Computed values

compound, space group, case, theory, result, measured
Sn₃Mg₂Se₂Te₃, "Immm, no. 71", +0.75% biaxial strain in the (001) plane, HSE06 hybrid DFT, a-axis length 4.242 Å; unit-cell edge length b 6.241 Å; unit cell dimension c 21.28 Å; calculated density 5.574 g/cm³; mean nearest-neighbour distance 2.912 Å; minimum first-shell distance around Te 3.000 Å, -
Mn₆Fe₃Co₂Ni, "Cm, no. 8", +1% biaxial strain in the (001) plane, r2SCAN meta-GGA, a-axis length 8.993 Å; unit-cell edge length b 7.375 Å; unit cell dimension c 8.503 Å; calculated density 9.084 g/cm³; mean nearest-neighbour distance 2.386 Å; minimum first-shell distance around Ni 2.416 Å, -
ScTiCu4In2, P4/mmm, P4/mmm order with 100% unlike pairs, r2SCAN meta-GGA, a-axis length 4.430 Å; unit cell dimension c 6.320 Å; calculated density 7.720 g/cm³; mean nearest-neighbour distance 2.701 Å, -
KV₂O₄(IO₃)₃, "Ima2, no. 46", -, vdW-DF2, a-axis length 14.100 Å; unit-cell edge length b 10.665 Å; unit cell dimension c 8.298 Å, "a = 14.136, b = 10.201, c = 8.064 Å (293 K, diffraction, on the paper's own axes)"